DFT results

HSE06 run on GaPO4 (I-4) finished: calculated E_gap = 6.82 eV; vs experimental value: GaPO4 (P3121): band gap = 7.1 eV